Computed values

wurtz-stannite CdLi₂SiS₄, Cd-site Ag (Ag(Cd)), Δμ at the growth limit of lowest defect ΔH_f | r2SCAN with HSE06 band edges (remark: further charges may be stable) | ΔH_f (E_F = E_VBM + E_g/2): -0.10 eV
Al₂PtPdZr₂ (space group P6̄m2, #187) | r²SCAN | 4d-projected electron count per Zr site in the occupied bands: 3.1 | barycentre of the filled part of the Zr 4d band referenced to the Fermi energy: -2.39 eV | 4d-projected electron count per Pd site in the occupied bands: 9.2 | barycentre of the filled part of the Pd 4d band referenced to the Fermi energy: -3.80 eV | 5d-projected electron count per Pt site in the occupied bands: 8.9 | barycentre of the filled part of the Pt 5d band referenced to the Fermi energy: -4.07 eV
Au₂CaSr (space group Amm2, #38) | PET-OMat-S (machine-learned potential) | formation energy from the elements: -0.8 eV atom⁻¹
MgSrSi (space group Pnma, #62) | r²SCAN | energy above the convex hull: 12 meV per atom | atomization energy per atom: 3.19 eV atom⁻¹ | mass density: 3.05 g/cc
CaBrCl (space group P3m1) | r2SCAN + SOC | valence-band spin-orbit splitting Δ_SO: 0.43 eV | spin-orbit-induced spin splitting in the valence band: 18 meV | valence-band linear Rashba/Dresselhaus spin-splitting coefficient: 0.20 eV Å | conduction-band spin splitting: 0.00 meV
ZnGa11 (space group P6/mmm) | r²SCAN | V/N: 18 Å³/atom
Ba2PtIn6 (space group P-3m1) | r²SCAN | Fermi-level density of states: 0.57 per eV per atom
Sn₃AgPd₄Sr₂ (space group P4̄m2, #115) | r²SCAN | Sr 4d partial density of states at the Fermi level per eV per Sr atom: 0.42 | Pd 4d partial density of states at the Fermi level per eV per Pd atom: 0.25 | Ag 4d partial density of states at the Fermi level per eV per Ag atom: 0.054 | Sn 5s partial density of states at the Fermi level per eV per Sn atom: 0.047 | Sn 5p partial density of states at the Fermi level per eV per Sn atom: 0.66
CrInScF₆ (space group C2, #5) | r2SCAN+U | hole effective mass along a direction 5° from [101̄]: 23 m_0 | m_h* along b: 35 m_0
silver chromium diselenide (AgCrSe₂) (space group R3m, #160) | r²SCAN | Pugh's ductility index (B/G): 2.75 | compressional wave velocity: 4.11 km/s | transverse sound velocity: 2.03 km/s | Debye-averaged speed of sound: 2.28 km/s | Debye temperature (Θ_D): 246 K | minimum lattice thermal conductivity: 0.59 W/m·K [experiment: longitudinal speed of sound 3.65 km/s (at room temperature, by the ultrasonic pulse-echo method), transverse speed of sound 1.78 km/s (at room temperature, by the ultrasonic pulse-echo method), mean speed of sound 2.003 km/s (295 K, Debye average of pulse-echo speeds of sound), Debye temperature 172 K (polycrystal, from elastic constants, from pulse-echo speeds of sound at room temperature)]
Ag₂SrS₂ (space group I4₁/amd, #141) | HSE | V/N: 24 Å³/atom
CrFe2Cu (space group I4/mmm) | GGA-PBEsol (remark: doubtful) | V/N: 11 Å³/atom
Co₅SiB₂ (space group I4/mcm, #140) | GGA-PBEsol | bulk modulus B_0: 220 GPa
PtRuGd₂ (space group P4/mmm, #123) | r²SCAN | 5d-projected electron count per Pt site in the occupied bands: 9.0 | barycentre of the filled part of the Pt 5d band referenced to the Fermi energy: -3.38 eV
Na₂KBN₂ (space group I4/mmm, #139), (101) slab, top layer half a layer of K, then Na, from the bulk band edges | r²SCAN | E_vac − E_CBM: -0.4 eV
C₆H₂₀BGaO (space group P1̄, #2) | r2SCAN+rVV10 | electron density-of-states effective mass: 1.0 m_0 | N_c at 300 K: 2.6e+19 per cm³ | gap to the next-higher conduction band: 0.52 eV | hole eff. mass: 19 m_0 | density of states effective mass of holes: 14 m_0 | effective density of states in the valence band at 300 K: 1.3e+21 per cm³
Li4BeI6 (space group Cc) | r2SCAN+rVV10 | energy above the convex hull: 11 meV per atom | atomization energy per atom: 2.89 eV atom⁻¹ | mass density: 3.80 g/cc | E_form (SOC): -1.143 eV atom⁻¹
Ta2FeB2 (space group P4/mbm) | r²SCAN | modulus of rigidity: 182 GPa | Young's modulus (Y): 447 GPa
InCo₄Ti (space group F4̄3m, #216) | r2SCAN + SOC | orbital moment per Ti atom (M ∥ a): -0.021 μB | orbital moment per Co atom (M ∥ a): 0.080 μB
La4MgAl2 (space group R-3m) | r²SCAN | width of the energy range where the principal components of Re ε differ in sign: 0.00 eV | average interband ε₂ between 800 and 2500 nm: 36
Pu₃As₂N₂ (space group C2/m, #12) | r²SCAN | maximum spin moment within an atomic sphere: 4.01 μB
InCu₂YO₄ (space group P3̄m1, #164), electrons in the conduction band | HSE06 + SOC | Seebeck coefficient α for a doping density of 1e+18/cm³ at 300 K: -428 uV/K | Seebeck coefficient α for a doping density of 1e+19/cm³ at 300 K: -237 uV/K | Seebeck coefficient α for a doping density of 1e+20/cm³ at 300 K: -84 uV/K
P63/mmc La(0001) on P63/mmc MoSe2(0001) | r2SCAN+rVV10 with HSE06 band edges (remark: this method failed a lab check: a barrier's change between two metals on one substrate) | electron Schottky barrier: 0.44 eV | hole Schottky barrier: 0.97 eV
Al₃GaAs₄ (space group P4̄3m, #215), Al vacancy (V(Al)) | r2SCAN with HSE06 band edges (remark: further charges may be stable) | no. of unpaired electrons for defect charge +3: 0.00 | no. of unpaired electrons for defect charge +1: 0.00 | no. of unpaired electrons for defect charge -1: 2 | no. of unpaired electrons for defect charge -2: 1 | no. of unpaired electrons for defect charge -3: 0.00
Na2Tl2CoF6 (space group C2/m) | r2SCAN+U | valence-band hole effective mass at an angle of 2° to the reciprocal axis c*: 3.4 m_0 | m_h* (2° from a): 3.8 m_0 | m_h* along b: 4.2 m_0
monolayer HfS₂/1T-TaS₂ | r2SCAN+rVV10 with HSE06 band edges (remark: this method failed a lab check: a barrier's change between two contacts, against spectra) | electron Schottky barrier: 0.394 eV | hole Schottky barrier: 1.66 eV
(C₂H₁₀N₂)(C₄H₂O₄) (space group P1̄, #2) | r2SCAN+rVV10 | second-order elastic constant C11: 49.1 GPa | second-order elastic constant C12: 25.2 GPa | second-order elastic constant C13: 26.5 GPa | second-order elastic constant C22: 62.9 GPa | second-order elastic constant C23: 18.3 GPa | second-order elastic constant C33: 34.4 GPa
AgY₂NaS₄ (space group Imma, #74) | r²SCAN | electron density-of-states effective mass: 0.75 m_0 | N_c at 300 K: 1.6e+19 per cm³ | gap to the next-higher conduction band: 0.02 eV | hole eff. mass: 0.71 m_0 | density of states effective mass of holes: 1.5 m_0 | effective density of states in the valence band at 300 K: 4.7e+19 per cm³
Ti₃Sr₂BaO₉ (space group P4/mmm, #123), neutral Sr vacancy (V(Sr)), 30 atoms per supercell, pure elements as reference | MACE-MPA-0+D3(BJ) (machine-learned potential) (remark: doubtful: the cell's symmetry or starting geometry may have kept it from a lower structure) | formation enthalpy: 8.9 eV
sphalerite zinc selenide, for T = 300 K | r²SCAN | cubic force at classical thermal amplitudes (% of harmonic): 22 | 100 × τ_4ph⁻¹/τ_total⁻¹ for heat-carrying modes: 16 | percentage contribution of tunneling to thermal conductivity: 1
anti-CdCl2-type cesium oxide | r2SCAN + SOC | spin-orbit-induced spin splitting in the valence band: 0.00 meV | valence-band linear Rashba/Dresselhaus spin-splitting coefficient: 0.00 eV Å | conduction-band spin splitting: 0.00 meV | linear spin-splitting coefficient of the conduction band: 0.00 eV Å
In₂BeCl₄ (space group I4̄2m, #121) | r2SCAN+rVV10 | closest Be–Cl contact distance: 2.03 Å | shortest In–In distance: 2.79 Å